{"formula": "RbSb4O6Cl", "sg": "P6/mmm", "xc": "HSE06", "calculated E_gap [eV]": 3.84}
{"formula": "ordered In₀.₅Al₀.₅P₀.₅As₀.₅", "sg": "R3m, no. 160", "case": "(112̄0) surface plane, 8.2 Å slab", "xc": "HSE06@PBE", "calculated E_gap [eV]": 1.98}
{"formula": "trirutile LiTaWO₆", "xc": "HSE06", "calculated E_gap [eV]": 4.41}
{"formula": "BaSrNCl", "sg": "P2₁/m, no. 11", "xc": "HSE06", "calculated E_gap [eV]": 2.32}
{"formula": "Na3As-type Na₃Sb", "xc": "HSE06@PBE", "calculated E_gap [eV]": 1.02, "experimental value": "band gap = 1.1 eV (α)"}
{"formula": "GaAl₂P₂Sb", "sg": "I4̄m2, no. 119", "case": "same cell size and shape as GaAl₂P₂As", "xc": "HSE06@PBE", "calculated E_gap [eV]": 1.41}
{"formula": "cubic BaCl2", "sg": "Fm-3m", "xc": "PBEsol", "calculated E_gap [eV]": 5.49}
{"formula": "ordered Ge₀.₅Si₀.₅C", "sg": "P4̄m2, no. 115", "case": "uniaxially strained by +1% along [001], zero transverse strain", "xc": "mBJ+SOC", "calculated E_gap [eV]": 2.30}
{"formula": "PbThTe", "sg": "I4/mmm, no. 139", "xc": "PBEsol", "calculated E_gap [eV]": 0.00}
{"formula": "graphite (C)", "sg": "P63/mmc", "case": "+1.5% biaxial strain in the (0001) plane, other dimensions held", "xc": "HSE06", "calculated E_gap [eV]": 0.00, "experimental value": "unstrained C (graphite, P63/mmc): band gap = 0.0 eV (0 K)"}
{"formula": "HfZrTiN3", "sg": "Imm2", "case": "+1.5% biaxial strain in the (001) plane", "xc": "PBEsol", "calculated E_gap [eV]": 0.00}
{"formula": "Ga₆AsSb₅", "sg": "Cm, no. 8", "xc": "HSE06", "calculated E_gap [eV]": 0.26}
{"formula": "CuCNSe", "sg": "R3m, no. 160", "case": "same cell size and shape as CuCNS", "xc": "r²SCAN", "calculated E_gap [eV]": 1.83}
{"formula": "H2Si2O3", "sg": "P6mm", "xc": "HSE06", "calculated E_gap [eV]": 7.96}
{"formula": "W4S5Se3", "sg": "P3m1", "xc": "HSE06@PBE", "calculated E_gap [eV]": 1.10}
{"formula": "vacancy-ordered double perovskite Cs₂TeCl₆", "sg": "Fm3̄m, no. 225", "case": "under 3 GPa", "xc": "r2SCANh", "calculated E_gap [eV]": 3.08, "experimental value": "Cs2TeCl6 (Fm-3m) at ambient pressure: optical gap = 3.15 eV (powder, 300 K, UV-vis absorption)"}
{"formula": "Ga₂AlP₂Sb", "sg": "I4̄m2, no. 119", "xc": "WC", "calculated E_gap [eV]": 0.45}
{"formula": "LiNb(BO₃)₂", "sg": "R3̄, no. 148", "xc": "HSE06", "calculated E_gap [eV]": 4.93}
{"formula": "NASICON-type Na₃Fe₂(PO₄)₃", "sg": "C2/c, no. 15", "xc": "r²SCAN", "calculated E_gap [eV]": 2.24}
{"formula": "CaOs₂O₆", "sg": "P3̄1m, no. 162", "xc": "r²SCAN", "calculated E_gap [eV]": 1.20}
{"formula": "MgBe₂N₂", "sg": "P3̄m1, no. 164", "case": "uniaxially strained by +1% along [0001], zero transverse strain", "xc": "PBEsol", "calculated E_gap [eV]": 3.92}
{"formula": "BaGa₇", "sg": "P4/mmm, no. 123", "xc": "r²SCAN", "calculated E_gap [eV]": 0.00}
{"formula": "NbWO₅(OH)", "sg": "P1, no. 1", "xc": "r2SCAN+rVV10", "calculated E_gap [eV]": 2.76}
{"formula": "Cs₂BiH", "sg": "Cmcm, no. 63", "xc": "G0W0 with spin-orbit coupling", "calculated E_gap [eV]": 1.58}